Reported measurements

compound, source, unit cell volume
"Ge (Fd-3m, 8 atoms per cell, single crystal, p-type, net acceptors 3e16 cm-3)", measured, "181.1 Å³, or 22.64 Å³ per atom"
"LaCrO3 (orthorhombic perovskite, Pnma, Z = 4, ceramic, 300 K, Pbnm setting, synchrotron powder XRD)", measured, "233.5 Å³, or 11.68 Å³ per atom"
"Tl3PbBr5 (P41, Z = 4, diffraction)", measured, "1227 Å³, or 34.10 Å³ per atom"
"YbH9C5N2O8 (C2221, 100 atoms per cell, 296 K, diffraction)", measured, "1016 Å³, or 10.16 Å³ per atom"